YMg2Ni2 [#139] was studied in r2SCAN, where its shear modulus equals 21.8 GPa, its Young's modulus equals 59.8 GPa, its Poisson ratio equals 0.37, its density equals 4.64 g/cm³, its hydrostatic bulk modulus equals 76.7 GPa and its universal anisotropy index equals 0.76. SrHI [P4/nmm] was studied in r2SCAN+rVV10 (remark: without LO-TO splitting), where its highest zone-center phonon frequency equals 909 cm-1. MoCoGaC [#187] was studied in PBEsol, where its bulk modulus equals 210 GPa. Within r2SCAN, CaBe(PO4)F [#14] (for T = 600 K) is found to have a lattice thermal conductivity within one 100 nm grain (a) of 1.5 W/(m K), a lattice thermal conductivity within one 100 nm grain (b) of 2.4 W/(m K) and a lattice thermal conductivity within one 100 nm grain (c) of 2.7 W/(m K). Within HSE06, Ac2Be2SiO7 [#113] is found to have a computed band gap of 5.8 eV. Within r2SCAN, Sr2RuIrO6 [R-3] is found to have a field gradient Vzz (O) of 12.0 ×10²¹ V/m², a field gradient's asymmetry (O) of 0.02, a quadrupole coupling size (O) of 7.43 MHz and a highest NQR line (O) of 2.23 MHz. In the lab, InSb (F-43m) at ambient pressure shows a volume of 33.98 Å³/atom (diffraction). wurtzite indium monoantimonide [#186] (pressure: 1 GPa) was studied in MACE-MPA-0 (machine-learned potential), where its volume equals 35 Å³/atom. Al_B–Al_B in hexagonal boron nitride was studied in HSE06 (remark: Al_B–Al_B(0) has rearranged away from the named sites), where its transition level above valence band (+1/0) equals 0.28 eV and its transition level below conduction band (+1/0) equals 5.27 eV.